Within PBEsol, TaAs2S2 in P3m1, no. 156 is found to have a logarithmically averaged phonon energy ħω_log of 12.9 meV, an intrinsic London penetration depth of 77 nm, a ξ_0 (clean limit) of 85 nm, a superconducting gap variation over the Fermi surface of 136 % and a λ⟨ω²⟩ of 283 meV². Nb2Mn3Si in P63/mmc (double counting: fixed, kelvin: 600) was studied in PBEsol+DMFT at 600 K with a fixed double counting, paramagnetic, where its paramagnetic DMFT band gap equals 0.0 eV, its effective mass enhancement from dynamical mean-field theory equals 2.3, its Sommerfeld coefficient γ per formula unit from DMFT equals 68.0 mJ/(mol K²), its largest screened local moment along one axis from paramagnetic DMFT equals 1.1 μB and its maximum DMFT instantaneous local moment √⟨m_z²⟩ equals 2.28 μB. theta-Al2Cu (at 6 GPa) was studied in PET-OMAD-S (machine-learned potential), where its cell volume per atom equals 13.7 A^3/atom. Measurements on Al2Cu (I4/mcm) at ambient pressure find a volume of 14.96 Å³/atom (diffraction). Within r2SCAN+U, Sr3Co2WO9 in P1 is found to have a ρ of 6.66 g/cm3. Within r2SCAN+rVV10, Cs6OI2 in Fm-3m is found to have a magnetic moment of 0.00 μ_B/atom. Ba2In4Ga2S11 in P1 was studied in r2SCAN+rVV10, where its ρ equals 4.24 g/cm3, its ΔE vs. competing phases equals 53 meV atom⁻¹ and its atomisation energy per atom equals 4.05 eV/atom. Within PET-MAD-S 1.6 (machine-learned potential), Ag2CuSn in Pm is found to have a G_VRH of 20.71 GPa and an E_Hill of 57.60 GPa. InGaN2 in P3m1, no. 156 was studied in PBEsol on HSE06 bands+SOC, where its μ_h (⊥ c, 300 K) equals 55.83 cm2/V·s, its hole mobility parallel to c at room temperature equals 33.11 cm2/V·s, its μ_p (∥ strained plane, avg., 300 K) equals 55.83 cm2/V·s and its hole mobility μ_h normal to the plane of strain at room temperature equals 33.11 cm2/V·s. Within r2SCAN, of the electrons alone, at long wavelengths, Na3Sc(BO3)2 in P-3m1, no. 164 is found to have a refractive index (RI) of 1.654 and a birefringence Δn of 0.117. Within a learned potential, Reuss's bound at 300 K, on a structure that the potential relaxed and DFT didn't, TmNiPdSn in F-43m, no. 216 is found to have a MLIP-predicted bulk modulus (Reuss average) at room temperature of 117.1 GPa. Within GLLB-SC, CaCN2 in R-3m (at 10 GPa) is found to have a computed lowest direct band-gap energy E_dir of 6.844 eV. LiPd2Sb in Fm-3m (element: Sb) was studied in PBEsol, harmonic, where its DFT-PBEsol per-axis ⟨u²⟩^(1/2) of Sb at T = 298 K equals 0.101 angstrom.